{"compound": "Mg3WN4", "space_group": "Pnma", "method": "r2SCAN+rVV10", "shear modulus [GPa]": 54, "Young's modulus [GPa]": 141}
{"compound": "Ag2InAlTe4", "space_group": "I-4", "method": "r2SCAN+rVV10 and r2SCAN", "electron Frohlich coupling": 0.199, "electron polaron binding [meV]": 4.5, "electron polaron mass [m_e]": 0.11, "hole Frohlich coupling": 0.386, "hole polaron binding [meV]": 8.8, "mean longitudinal polar phonon [meV]": 23}
{"compound": "AlGaAs2 (112) [zincblende (110)]/ZnGeAs2 (110) junction, lattice match 2", "method": "r2SCAN+rVV10 with HSE06 band edges", "remark": "not checked against measurements", "valence offset (film less substrate) [eV]": -0.37, "conduction offset (film less substrate) [eV]": 0.36}
{"compound": "Ba2Tb2Co4O11", "space_group": "P2", "method": "r2SCAN+U", "permittivity at 633 nm (ε1)": 4.3, "permittivity at 633 nm (ε2)": 4.6}
{"compound": "Ag2RhBr6", "space_group": "P-31m", "method": "r2SCAN+rVV10", "states at the Fermi level [per eV per atom]": 0.84}
{"compound": "Zr4CoAg", "space_group": "P4/mmm", "method": "r2SCAN", "spin polarisation of the current, negative for the minority spin [%]": 0.00, "lowest plasma frequency of any direction [eV]": 1.90, "highest plasma frequency of any direction [eV]": 3.65, "resistivity times mean free path [10⁻¹⁶ Ω m²]": 21.0, "resistivity times mean free path, along the best axis [10⁻¹⁶ Ω m²]": 15.7, "resistivity times mean free path, along the worst axis [10⁻¹⁶ Ω m²]": 65.3}
{"compound": "Cu7Cd", "space_group": "Fm-3m", "system": "-0.75% uniaxial strain along [001]", "method": "GFN1-xTB (tight binding)", "volume [Å³ per atom]": 14.5}
{"compound": "V6O13", "space_group": "C2/m", "system": "(100) surface, ending in O over V", "method": "r2SCAN", "work function [eV]": 5.86}
{"compound": "Fe2PtCu8", "space_group": "C2/m", "method": "PET-OMat-S (machine-learned potential)", "shear modulus (Hill average) [GPa]": 51.16, "Young's modulus (Hill average) [GPa]": 138.0, "Poisson's ratio (Hill average)": 0.349, "longitudinal speed of sound in a polycrystal [km/s]": 4.681, "transverse speed of sound in a polycrystal [km/s]": 2.256, "elastic Debye temperature [K]": 327.6}
{"compound": "half-Heusler ScPdBi", "method": "r2SCAN", "bulk modulus [GPa]": 96}
{"compound": "SrIrGa", "space_group": "P4/nmm", "method": "r2SCAN", "plasmonic quality −ε1/ε2 at 633 nm": 0.13, "sunlight absorbed by an opaque piece [%]": 46, "daylight through a 10 nm film [%]": 32, "width of hyperbolic range [eV]": 0.00, "mean interband ε2 from 800 to 2500 nm": 30}
{"compound": "Y2Ru3Ge5", "space_group": "Ibam", "method": "r2SCAN + spin-orbit coupling", "remark": "The undoped crystal's own electrons and holes change the coefficient by 10 μV/K or more up to 10²⁰ per cm³ at 300 K, up to 10²¹ at 600 K and up to 10²¹ at 900 K, and the second set's often at heavier doping and lower temperature too. Those values hang on the overlap, and on giving electrons and holes the same relaxation time. HSE06 gives these bands no gap", "undoped conductivity over relaxation time (300 K) [×10¹⁸ per Ω m s]": 38, "undoped conductivity over relaxation time (600 K) [×10¹⁸ per Ω m s]": 47, "undoped conductivity over relaxation time (900 K) [×10¹⁸ per Ω m s]": 52}
{"compound": "wurtzite SiC", "system": "conduction electrons", "method": "r2SCAN + spin-orbit coupling", "Seebeck coefficient at 900 K (doping 1e+18 per cm³) [μV/K]": -567, "Seebeck coefficient at 900 K (doping 1e+19 per cm³) [μV/K]": -370, "Seebeck coefficient at 900 K (doping 1e+20 per cm³) [μV/K]": -184}
{"compound": "Co3In2O8", "space_group": "C2/m", "method": "r2SCAN", "net magnetic moment [μB per atom]": 0.08}
{"compound": "Fr2Pu2O7", "space_group": "C2/m", "method": "r2SCAN+U", "mean Bader charge (Fr) [e]": 0.91, "mean Bader charge (Pu) [e]": 2.70, "mean Bader charge (O) [e]": -1.03}
{"compound": "Zr3SnO8", "space_group": "P-43m", "system": "valence-band holes", "method": "r2SCAN + spin-orbit coupling", "Seebeck coefficient at 600 K (doping 1e+18 per cm³) [μV/K]": 883, "Seebeck coefficient at 600 K (doping 1e+19 per cm³) [μV/K]": 685, "Seebeck coefficient at 600 K (doping 1e+20 per cm³) [μV/K]": 486, "Seebeck coefficient at 600 K (doping 1e+21 per cm³) [μV/K]": 287}
{"compound": "Rb4YAc3O8", "space_group": "R-3m", "method": "r2SCAN", "electrons per atom (filled shells, Ac 5f)": 0.5, "band centre from the valence band top (filled shells, Ac 5f) [eV]": -1.15, "electrons per atom (filled shells, O 2p)": 4.9, "band centre from the valence band top (filled shells, O 2p) [eV]": -1.19}
{"compound": "MnOF2", "space_group": "P2_1/c", "system": "(010) surface plane, film 12.3 angstroms in thickness", "method": "r2SCAN", "largest spin moment on one atom [μB]": 4.031}
{"compound": "monoclinic HfMo2O8", "space_group": "C2/c", "system": "C replacing O, Wyckoff site 8f, x = 0.15, y = 0.16, z = 0.94", "method": "r2SCAN with HSE06 band edges", "remark": "further charges may be stable", "transition level above valence band (+1/0) [eV]": 3.42, "transition level below conduction band (+1/0) [eV]": 0.95}
{"compound": "triclinic NiV2O6", "system": "absolute temperature 300 K", "method": "r2SCAN+U", "median free path (heat carriers) [nm]": 33, "median speed (heat carriers) [km/s]": 3.6, "median lifetime (heat carriers) [ps]": 7.5}
{"compound": "CsGeVI6", "space_group": "C2", "method": "r2SCAN+U+rVV10", "energy above hull [meV/atom]": 95, "density [g/cm³]": 4.17, "formation energy with spin-orbit coupling [eV/atom]": -0.699}
{"compound": "Ti2O(PO4)2·2H2O", "space_group": "P-1", "method": "r2SCAN", "electrons per atom (filled shells, O 2p)": 5.0, "band centre from the valence band top (filled shells, O 2p) [eV]": -3.00}
{"compound": "Pm-3m BaZrO3(100) on P21/c As2Se3(010)", "method": "r2SCAN+rVV10", "work of separation [J/m²]": 0.516, "shortest distance across [Å]": 2.82, "interface dipole [eV]": 0.0958}
{"compound": "La3TiSb5", "space_group": "P6_3/mcm", "system": "-1% uniaxial deformation along [11-20]", "method": "r2SCAN", "volume [Å³ per atom]": 28.0}
{"compound": "Cs3TlBr4", "space_group": "P2/c", "method": "r2SCAN+rVV10", "electron density of states mass [m_e]": 0.80, "effective density of conduction states at 300 K [per cm³]": 1.8e+19, "distance to the next conduction band [eV]": 0.48, "hole mass [m_e]": 3.7, "hole density of states mass [m_e]": 4.6, "effective density of valence states at 300 K [per cm³]": 2.5e+20}
{"compound": "Zr3Se2Te4", "space_group": "P-3m1", "method": "optB88-vdW", "volume [Å³ per atom]": 29.8}
{"compound": "LaRuRh2Ga4", "space_group": "R-3m", "method": "r2SCAN", "quadrupole coupling size (Ru) [MHz]": 33.3, "highest NQR line (Ru) [MHz]": 9.99, "field gradient Vzz (Rh) [×10²¹ V/m²]": -1.61, "field gradient's asymmetry (Rh)": 0.00}
{"compound": "InGa2Sb3", "space_group": "Cc", "system": "absolute temperature 300 K", "method": "r2SCAN+rVV10", "lattice thermal conductivity (a) [W/(m K)]": 14, "lattice thermal conductivity (b) [W/(m K)]": 12, "lattice thermal conductivity (c) [W/(m K)]": 13}
{"compound": "CaGe2As2", "space_group": "P4_2mc", "method": "r2SCAN", "formation energy [eV per atom]": -0.47}
{"compound": "MnCo3", "space_group": "P6_3/mmc", "method": "r2SCAN", "density of states within about 0.2 eV of the Fermi level [states/eV per atom]": 0.884, "spin polarisation near the Fermi level [%]": -67.41, "largest spin moment on one atom [μB]": 3.482, "energy relative to the R-3m structure [meV/atom]": 13.74, "measured": "Co0.75Mn0.25 (alloy, Fm-3m): ordered moment 0.6 μB (for Co, average moment)"}
{"compound": "Ag2Pt3Zn", "space_group": "P4/mmm", "method": "PBEsol", "elastic constant C33 [GPa]": 228.2, "elastic constant C44 [GPa]": 75.86, "Poisson's ratio (Hill average)": 0.364, "longitudinal speed of sound in a polycrystal [km/s]": 4.140, "transverse speed of sound in a polycrystal [km/s]": 1.915, "elastic Debye temperature [K]": 259.6}
{"compound": "Rb2LiUBr6", "space_group": "Fm-3m", "method": "HSE06", "sizes of the largest moments within atomic spheres (U) [μB]": 2.77}